- Rb2MnI2Cl4 (space group I4/mmm): r²SCAN+U+rVV10 electric field gradient Vzz at Cl 14.4 ×10²¹ V/m², Cl-site field-gradient asymmetry parameter 0.08, magnitude of CQ(Cl) 28.5 MHz, highest Cl NQR frequency 14.3 MHz
- C13H12ClN3O3S (space group P-1): HSE06 computed E_gap 4.17 eV
- SmPS4 (space group I41/acd): r2SCAN (remark: 4f levels left out) E_hull 0.0 meV per atom, mass per unit volume 3.61 g/cc
- C8H10F3N3O3 (space group P-1): r²SCAN+rVV10 shifted to the HSE06 gap refractive index in the long-wavelength limit 1.62, optical permittivity ε_opt 2.63, refractive index at 589 nm 1.65, optical birefringence (λ → ∞) 0.286, birefringence at 589 nm 0.315, Abbe's number 30
- Nb2O5(100) [C2/c] deposited on MoS2(0001) [R3m]: r²SCAN+rVV10 with HSE06 band edges VBM of Nb2O5 relative to MoS2 -2.87 eV, CBM of Nb2O5 relative to MoS2 -0.17 eV
- indium sulfide In6S7 (space group P21/m): r²SCAN + SOC (remark: The undoped crystal's own electrons and holes change the coefficient by 10 μV/K or more up to 10¹⁸ per cm³ at 600 K and up to 10¹⁹ at 900 K, and the second set's often at heavier doping and lower temperature too. Those values, of which some even have their sign reversed, hang on the gap, and on giving electrons and holes the same relaxation time. r2SCAN usually makes a gap too narrow. HSE06 gives these bands a gap of 0.81 eV) undoped Seebeck coefficient along the third-best conducting direction at room temperature -194 μV/K, undoped Seebeck coefficient along the third-best conducting direction at 600 K -216 μV/K, undoped Seebeck coefficient along the third-best conducting direction at 900 K -214 μV/K
- intermetallic Ca5YMg6 (space group Immm): r2SCAN electric field gradient Vzz at Y -1.00 ×10²¹ V/m², Y-site field-gradient asymmetry parameter 0.04
- Li2MgGeSe4 (space group Pmn21): r²SCAN shifted to the HSE06 gap lowest photon energy with direct absorption coefficient α_dir ≥ 1 μm⁻¹ 2.95 eV, computed excess of the optical onset over the energy gap 0.12 eV, lowest photon energy with direct absorption coefficient α_dir ≥ 10 μm⁻¹ 3.52 eV, absorption coefficient at 589 nm from direct transitions 0.00 per μm, theoretical maximum power conversion efficiency of a 0.5 μm thick solar cell from direct absorption 5.4 %
- Ba2Pt4InAs3 (space group P-4m2): r2SCAN spectral reflectance R(λ) at 450 nm 36 %, spectral reflectance R(λ) at 550 nm 50 %, spectral reflectance R(λ) at 633 nm 53 %, spectral reflectance R(λ) at 650 nm 54 %
- vanadium platinum antimonide VPt6Sb (space group P4/mmm): r2SCAN 400–700 nm absorption cross section per volume of a sphere in water in the small-particle limit 8.9 μm²/μm³, 700–1350 nm absorption cross section per volume of a sphere in water in the small-particle limit 3.6 μm²/μm³
- η-Mn3N2 (space group I4/mmm), +3% biaxial strain in the (001) plane: PBEsol density of states within about 0.4 eV of the Fermi energy 0.592 states/eV per atom, maximum zone-centre phonon frequency ω_max of the modelled cell 667.5 cm-1, largest single-site spin moment (m_max) 2.676 Bohr magnetons, energy difference ΔE with respect to the unstrained lattice 20.50 meV per atom [measured: unstrained Mn3N2 (I4/mmm): ordered moment 3.4 μB (for Mn, 11 K, neutron powder diffraction)]
- Ho2ZrS5 (space group Pnma): r2SCAN (remark: 4f levels left out) E_hull 0.0 meV per atom, mass per unit volume 5.99 g/cc
- zinc-blende AlP, temp. 300 K: r2SCAN phonon frequency below which 50% of the heat is carried 112 cm-1, phonon frequency below which 90% of the heat is carried 201 cm-1
- FeAs2O6 (space group P-31m): r²SCAN+U total magnetic moment per atom 0.00 Bohr magnetons per atom
- La2Ni5C3 (space group P4/mbm): r²SCAN + SOC (remark: The undoped crystal's own electrons and holes change the coefficient by 10 μV/K or more up to 10²¹ per cm³ at 300 K, up to 10²¹ at 600 K and up to 10²¹ at 900 K, and the second set's often at heavier doping and lower temperature too. Those values hang on the overlap, and on giving electrons and holes the same relaxation time. r2SCAN can close a real gap) intrinsic a-axis conductivity normalised by the relaxation time τ at room temperature 23 ×10¹⁸ per Ω m s, intrinsic a-axis conductivity normalised by the relaxation time τ at 600 K 34 ×10¹⁸ per Ω m s, intrinsic a-axis conductivity normalised by the relaxation time τ at 900 K 47 ×10¹⁸ per Ω m s, relaxation-time-normalized electrical conductivity of the undoped crystal parallel to the c axis at room temperature 22 ×10¹⁸ per Ω m s, relaxation-time-normalized electrical conductivity of the undoped crystal parallel to the c axis at 600 K 32 ×10¹⁸ per Ω m s, relaxation-time-normalized electrical conductivity of the undoped crystal parallel to the c axis at 900 K 42 ×10¹⁸ per Ω m s
- amorphous Sb47Te53: r²SCAN+rVV10 (remark: a learned potential made the glass) dens. 5.90 g/cc